{"formula": "potassium mercury tin selenide K2HgSnSe4", "sg": "I-42m", "xc": "r2SCAN+rVV10", "ratio of bulk modulus to shear modulus": 1.71, "longitudinal wave speed cL [km/s]": 2.95, "shear-wave speed cs [km/s]": 1.69, "average acoustic velocity [km/s]": 1.88, "Debye temperature (ΘD) [K]": 184, "minimum lattice thermal conductivity κ_min [W/(m K)]": 0.38}
{"formula": "indium niobium telluride InNb6Te8", "sg": "R-3", "xc": "r²SCAN", "magnetic moment [μB/atom]": 0.0}
{"formula": "potassium aluminum telluride KAlTe2", "sg": "I-42d", "xc": "PBEsol", "minimum optical phonon frequency ω_min at the Γ point (imaginary modes negative) [cm-1]": 32.99, "average electronic part of the relative permittivity": 5.865, "n_avg (long-wavelength limit, mean over directions)": 2.422, "optical birefringence (extraordinary minus ordinary)": -0.096}
{"formula": "titanium tantalum telluride TiTa2Te4", "sg": "C2/m", "xc": "r²SCAN", "minimum Ta–Te interatomic distance [Å]": 2.75, "minimum Ti–Te interatomic distance [Å]": 2.79}
{"formula": "C5H3ClCuNS", "sg": "P21/c", "xc": "r2SCAN+rVV10", "volume [Å3/atom]": 12, "measured": "volume = 12.50 Å³/atom (293 K, diffraction)"}
{"formula": "tetragonal TaTe4(100) on top of monoclinic SrSiO3(10-1)", "xc": "r2SCAN+rVV10 with HSE06 band edges", "remark": "this method failed a lab check: a barrier's change between two metals on one substrate", "barrier height ΦBn [eV]": 2.38, "barrier height ΦBp [eV]": 4.08}
{"formula": "BaLaMgRuO6", "sg": "I-4", "xc": "r²SCAN", "max. atomic moment [Bohr magnetons]": 1.54, "magnetisation μ0M [T]": 0.00, "lowest energy among non-FM spin configurations, referenced to FM [meV per magnetic atom]": -32}
{"formula": "Mg3Ni6Ga2 intermetallic", "sg": "Im-3m", "xc": "r²SCAN", "imaginary part of the interband dielectric function at 0.5 eV": 64, "imaginary part of the interband dielectric function at 0.75 eV": 53, "imaginary part of the interband dielectric function at 1 eV": 43, "imaginary part of the interband dielectric function at 1.25 eV": 31, "imaginary part of the interband dielectric function at 1.5 eV": 30, "imaginary part of the interband dielectric function at 2 eV": 17}
{"formula": "Al4AuCu", "sg": "I422", "xc": "PBEsol", "formation energy per atom [eV per atom]": -0.2}
{"formula": "GaAl3N3P", "sg": "Amm2", "xc": "BEEF-vdW", "minimum optical phonon frequency ω_min at the Γ point (imaginary modes negative) [cm-1]": 116.3}
{"formula": "Sc3ZrNi2 intermetallic", "sg": "Pmc21", "xc": "r²SCAN", "electronic density of states at the Fermi level N(EF) [per eV per atom]": 0.95}
{"formula": "yttrium ruthenium silicide Y3RuSi3", "sg": "C2/m", "xc": "r²SCAN", "hull distance [meV atom⁻¹]": 0.0, "cohesive energy [eV per atom]": 5.58, "crystallographic density Dx [g/cm3]": 5.28}
{"formula": "CoZn6 intermetallic", "sg": "Fm-3m", "xc": "r²SCAN", "remark": "metallic, and in good metals electrons carry most of the heat", "ratio of bulk modulus to shear modulus": 2.52, "longitudinal wave speed cL [km/s]": 4.59, "shear-wave speed cs [km/s]": 2.34, "average acoustic velocity [km/s]": 2.62, "Debye temperature (ΘD) [K]": 322, "minimum lattice thermal conductivity κ_min [W/(m K)]": 0.88}
{"formula": "Ba2Sb2O7", "sg": "Imma", "case": "keeping the Sr2Sb2O7 lattice", "xc": "PBEsol", "remark": "without LO-TO splitting", "highest Γ-point phonon frequency [cm-1]": 792}
{"formula": "tetragonal bismuth titanate", "case": "7.5 GPa", "xc": "r2SCAN0", "Im(ñ) at 589 nm": 0.000}
{"formula": "LuGaB2O6", "sg": "R-3", "case": "-1.5% biaxial strain in the (0001) plane", "xc": "HSE06+BSE", "remark": "doubtful", "Eb (lowest direct exciton) [eV]": 1.718, "EX (lowest bright state) [eV]": 5.618, "589 nm refractive index with excitonic contributions included": 1.912}
{"formula": "neodymium tin sulfide Nd2SnS4", "sg": "I-42d", "xc": "r²SCAN", "volume [Å3/atom]": 23}
{"formula": "Ti2SbP", "sg": "P63/mmc", "xc": "r²SCAN", "volume [Å3/atom]": 18}
{"formula": "MnPoO3", "sg": "Pbca", "xc": "r2SCAN+U", "formation energy per atom [eV per atom]": -1.5}
{"formula": "Cs4AcO4", "sg": "C2/m", "xc": "r2SCAN+rVV10", "occupation n_5p per Cs atom": 5.9, "DOS-weighted average of E − E_VBM over occupied Cs 5p states [eV]": -8.31, "occupation n_6d per Ac atom": 1.3, "DOS-weighted average of E − E_VBM over occupied Ac 6d states [eV]": -1.52, "occupation n_5f per Ac atom": 0.5, "DOS-weighted average of E − E_VBM over occupied Ac 5f states [eV]": -1.56}
{"formula": "tetragonal HfO2(101) covered by trigonal HfS2(0001)", "xc": "r2SCAN+rVV10", "separation work [J m⁻²]": 0.450, "d_min (film–substrate) [Å]": 3.12, "interfacial dipole energy [eV]": -0.711}
{"formula": "GeSeTe", "sg": "Immm", "case": "4.5 GPa", "xc": "HSE06+D3(BJ)", "volume [Å3/atom]": 26}
{"formula": "calcium ruthenium fluoride CaRuF5", "sg": "P21/c", "xc": "r²SCAN", "occupation n_4d per Ru atom": 6.0, "DOS-weighted average of E − E_VBM over occupied Ru 4d states [eV]": -2.34, "occupation n_2p per F atom": 5.6, "DOS-weighted average of E − E_VBM over occupied F 2p states [eV]": -5.46}
{"formula": "Y5AuSe4", "sg": "I4/m", "case": "Zr substituting for Y (next to 2 Au and 4 Se), 1 in 20", "xc": "r2SCAN+SOC", "density of states N(E) averaged over approximately EF ± 0.4 eV [states/eV per atom]": 0.396}